Within r2SCAN meta-GGA, orthorhombic Pt2IrO6 (Pnnm, No. 58) is found to have a volume per atom of 10.7 Å^3/atom.

monoclinic SrCuScSe3 (P2_1/m, No. 11) was studied in HSE06 with spin–orbit coupling, where its undoped electrical conductivity over relaxation time at 600 K equals 3.6e-05 ×10¹⁸ per Ω m s and its undoped electrical conductivity over relaxation time at 900 K equals 0.0036 ×10¹⁸ per Ω m s.

CuCo3Sn2S8 (Imm2) was studied in r2SCAN meta-GGA, where its average vibrational frequency of the copper atoms equals 122 cm⁻¹, its average vibrational frequency of the cobalt atoms equals 206 cm⁻¹, its average vibrational frequency of the tin atoms equals 145 cm⁻¹ and its average vibrational frequency of the sulfur atoms equals 278 cm⁻¹.

Within r2SCAN+U and HSE06, Zn2FeWO6 (P1) is found to have a highest polar LO phonon frequency of 837 cm⁻¹.

tetragonal YNi2Si2 (I4/mmm, No. 139) was studied in r2SCAN+rVV10, from the optical spectrum, where its plasma frequency of the Drude term equals 5.09 eV.

Within HSE06 hybrid DFT, the (C_O + C_O) complex in alpha-quartz silica (P3_221, No. 154) (remark: C_O–C_O(-4) may not be converged) is found to have a metastable trap level Et − Ev (-3/-4) of 6.86 eV and a metastable trap depth Ec − Et (-3/-4) of 0.92 eV.

C15 HfV2 (Fd-3m, No. 227) was studied in r2SCAN+D4 (remark: in the listed cell's axes, as a mean over any domains of the calculated I4_1/amd structure), where its C11 equals 179 GPa, its C12 equals 92.6 GPa, its C13 equals 92.6 GPa, its C33 equals 179 GPa, its C44 equals 30.3 GPa and its C66 equals 30.3 GPa. Measurements on it find a C11 of 128 GPa (Laves C15, 200 K), a C12 of 102 GPa (Laves C15, 200 K) and a C44 of 17 GPa (200 K, sound velocity).

monoclinic Ag5Sn (C2/m, No. 12) was studied in r2SCAN meta-GGA, where its second-order elastic constant C44 equals 19.9 GPa, its second-order elastic constant C55 equals 22.2 GPa, its second-order elastic constant C66 equals 26.7 GPa, its second-order elastic constant C15 equals 13.6 GPa, its second-order elastic constant C25 equals -12.0 GPa and its second-order elastic constant C35 equals 0.4 GPa.

Ti3Po2O10 (P1) was studied in r2SCAN meta-GGA, where its εs equals 61.9.

tetragonal TiIn (P4/mmm, No. 123) was studied in r2SCAN meta-GGA, where its orbital-resolved DOS at EF for Ti 3d (eV⁻¹ per Ti atom) equals 0.63, its orbital-resolved DOS at EF for In 5s (eV⁻¹ per In atom) equals 0.005 and its orbital-resolved DOS at EF for In 5p (eV⁻¹ per In atom) equals 0.097.

Within HSE03, rhombohedral CoIr3Sb4Te4 (R3, No. 146) (-1.2% isotropic strain within the (0001) plane) is found to have a theoretical VBM–CBM gap of 0.94 eV.

The (110) surface of luzonite-type In3GaAs4 (P-43m) was studied in r2SCAN+rVV10, where its surface electron affinity at the semilocal level equals 4.66 eV and its surface IE (semilocal DFT) equals 5.09 eV.